Crystal	Symmetry	Case	Theory	Remark	Result	measured
monoclinic C₁₄H₄S₁₂	P2₁	-	HSE06+D3	-	atomic volume 16.8 Å³/atom	volume = 16.21 Å³/atom (210 K, diffraction)
eta-carbide Mo₄Co₂C	-	-	r2SCAN meta-GGA	metallic, and in good metals electrons carry most of the heat	bulk modulus divided by modulus of rigidity 2.11; v_l 6.96 km/s; v_t 3.75 km/s; average acoustic velocity 4.19 km/s; Debye temperature θ_D 535 K; minimum lattice thermal conductivity κ_min 1.5 W m⁻¹ K⁻¹	-
tetragonal La₅SnSe₄	I4/m	-	r²SCAN+rVV10	-	unscreened Drude plasma energy 3.86 eV; minimum principal-axis bare plasma energy ħω_p,min 3.69 eV; lowest plasmon energy 11.67 eV; solar absorptance α_s (opaque) 59 %; T_lum (film thickness 10 nm) 54 %; width of the hyperbolic region 0.00 eV	-
orthorhombic Au₂SiS₃	Cmc2₁	-	MACE-MPA-0+D3(BJ) (machine-learned potential)	doubtful: it relaxed to a cell whose proportions differ from the given one's by over 8%	lowest q = 0 optical phonon frequency ν_opt (minus sign if imaginary) 32.30 cm⁻¹	-
orthorhombic LaCuSi	Immm	-	r2SCAN meta-GGA	-	enthalpy of formation -0.63 eV/atom	-
rhombohedral ZnAlAsS	R3m	-	HSE06+D3	-	calculated E_g (direct) 2.34 eV; calculated band gap including spin-orbit coupling 2.24 eV; mass density 4.00 g/cm3; ΔE vs. competing phases 3 meV atom⁻¹	-
orthorhombic TiSnGe₂O₈	Imm2	-	GGA-PBEsol	doubtful: two programs disagree under PBEsol	average lattice thermal conductivity at 300 K 10.20 W m⁻¹ K⁻¹; lattice thermal conductivity (κ_xx + κ_yy + κ_zz)/3 at 300 K with one isotope per element 10.36 W m⁻¹ K⁻¹	-
monoclinic BiTeO₄	C2	CB electrons	HSE06 with spin–orbit coupling	-	thermoelectric power (TEP) at 300 K with doping of 1e+18 per cubic centimetre -491 μV/K; thermoelectric power (TEP) at 300 K with doping of 1e+19 per cubic centimetre -297 μV/K; thermoelectric power (TEP) at 300 K with doping of 1e+20 per cubic centimetre -134 μV/K; thermoelectric power (TEP) at 300 K with doping of 1e+21 per cubic centimetre -64 μV/K	-
β-WB	-	-	r2SCAN meta-GGA	-	average net Bader charge per W atom 0.81 e; average net Bader charge per B atom -0.81 e	-
monoclinic Ba₂VO₄	P2₁/c	-	r²SCAN+U and HSE06	-	highest polar longitudinal optical phonon frequency 801 cm⁻¹	-
tetragonal Ca₅Bi₂O₂	P4/mmm	-	MS2	-	calculated band gap 0.80 eV	-
rhombohedral SrBi₂PtO₆	R3	-	r2SCAN meta-GGA	-	spontaneous polarization 80.9 μC/cm2; ferroelectric switching barrier (upper bound) 203 meV atom⁻¹; polar well depth ΔE per atom (upper bound) -70.5 meV atom⁻¹; upper limit of the intrinsic coercive field 103 MV/cm; total-energy difference E(nonpolar reference) − E(polar) -70.5 meV atom⁻¹	-